First-principles data

- monoclinic BaPd2Sn3 (space group C2/m): r2SCAN mean Bader basin volume (Ba) 26.6 Å³, mean Bader basin volume (Pd) 23.2 Å³, mean Bader basin volume (Sn) 24.7 Å³
- trigonal RbTlCaBr6 (space group P-31c): HSE06 calculated least direct gap 2.83 eV, calculated band gap with spin-orbit coupling 2.70 eV, calculated least direct gap with spin-orbit coupling 2.70 eV
- CoB (space group Pnma), (001) surface, ending in CoB over CoB: r2SCAN outer atoms move out from slab middle (Co) -0.15 Å, outer atoms move out from slab middle (B) -0.11 Å
- Sb(HF2)F4 (space group C2/m): r²SCAN+rVV10 electron density of states mass 0.87 m_e, effective density of conduction states at 300 K 2e+19 per cm³, hole mass 4.1 m_e, hole density of states mass 5.0 m_e, effective density of valence states at 300 K 2.8e+20 per cm³, distance to the next valence band 0.46 eV
- trigonal KNiRhBr6 (space group P312): r²SCAN+U+rVV10 mean electron effective mass 5.20 electron masses
- beta-Si3N4 (space group P63/m), C on N's site, site 2c at 1/3 2/3 0.25: r²SCAN with HSE06 band edges zero phonon line (electron capture at charge 0) 3.13 eV, relaxation energy (electron capture at charge 0) 0.81 eV, mean phonon energy (electron capture at charge 0) 92 meV, lower bound on the Huang Rhys factor (electron capture at charge 0) 8.9, classical barrier to nonradiative capture (electron capture at charge 0) 1.65 eV, emission peak if radiative (electron capture at charge 0) 2.32 eV
- tetragonal CaLaCo4B4 (space group P4/mmm), dilute Cu impurity: r2SCAN (remark: it replaces Co; with a chemical potential of -0.12 eV for the replaced atom) heat of solution from its element 1.03 eV
- non-crystalline germanium-selenium-sulfur (26 at.% Ge, 57 at.% Se and 17 at.% S): r²SCAN+rVV10 (remark: a learned potential made the glass; this method failed its lab check; its conductivities tend to be low) Allen-Feldman thermal conductivity (100 K) 0.128 W/(m K), Allen-Feldman thermal conductivity (150 K) 0.136 W/(m K), Allen-Feldman thermal conductivity (200 K) 0.140 W/(m K), Allen-Feldman thermal conductivity (250 K) 0.142 W/(m K), Allen-Feldman thermal conductivity (400 K) 0.144 W/(m K), Allen-Feldman thermal conductivity (500 K) 0.145 W/(m K)
- KScCr2O8 (space group P-3m1): r²SCAN+SOC r2SCAN gap with the coupling 2.63 eV
- Zr2SiSb3 (space group P-4m2): r2SCAN bulk modulus 101 GPa
- orthorhombic Pd6AuZn5 (space group Immm): r2SCAN permittivity at 633 nm (ε1) -6.6, permittivity at 633 nm (ε2) 14
- K2NiF4-type Ca2GeO4 (space group I4/mmm): r²SCAN0 volume 11 Å³ per atom [experiment: Ca2GeO4 (Pnma): volume = 14.46 Å³/atom (295 K, diffraction)]
- HfZrO4 (space group Pc), Zn migration by the interstitial mechanism, ordered ferroelectric, charge +2: r2SCAN migration barrier (along [1 0 0]) 1.59 eV, upper bound on the migration barrier (within the (0 1 0) plane) 2.10 eV, upper bound on the migration barrier (in all three dimensions) 3.04 eV
- triclinic GeV2O6 (space group P-1), at 300 K: r²SCAN+U lattice thermal conductivity (a) 22 W/(m K), lattice thermal conductivity (b) 9.0 W/(m K), lattice thermal conductivity (c) 11 W/(m K)
- rhombohedral In2TeSe (space group R3m): r²SCAN+rVV10 volume 33 Å³ per atom
- lanthanum zirconate pyrochlore, Zr 3d photoelectron line, reference: zirconium, in space group 194: r2SCAN binding energy from the valence band top 179.09 eV, binding energy shift 0.29 eV, initial state part of the shift -1.90 eV, screening part of the shift 2.19 eV
- trigonal InGa2Al3As6 (space group P3m1), +1.6% uniaxial strain along [11-20]: HSE06 volume 24 Å³ per atom
- HfZr3Co8 (space group R3m): r2SCAN mean Bader basin volume (Hf) 13.9 Å³, mean Bader basin volume (Zr) 13.7 Å³, mean Bader basin volume (Co) 14.0 Å³
- trigonal La4Pt2Au3 (space group P-3m1): r2SCAN states at the Fermi level per eV per atom of its element (La 5d) 0.85, states at the Fermi level per eV per atom of its element (La 4f) 0.11, states at the Fermi level per eV per atom of its element (Pt 5d) 0.15, states at the Fermi level per eV per atom of its element (Au 5d) 0.070
- monoclinic BaSe2 (barium diselenide) (space group C2/c), Cl_{Se} center, in the growth that favours it most: r²SCAN+rVV10 with HSE06 band edges formation energy with Fermi level at valence band top (charge +1) 0.24 eV, formation energy with Fermi level at valence band top (charge -1) 1.48 eV
- rhombohedral Mg3Au2Zn7 (space group R-3m): r2SCAN reflectance (450 nm) 74 %, reflectance (550 nm) 76 %, reflectance (633 nm) 74 %, reflectance (650 nm) 75 %
- tetragonal KMgP (space group P4/nmm): r2SCAN formation energy -0.8 eV per atom
- cubic NaLaRuH6 (space group F-43m): r2SCAN shear modulus 36 GPa, Young's modulus 91 GPa
- AgInTeSe (space group I212121): r²SCAN+rVV10 and r²SCAN mean electronic permittivity 9.12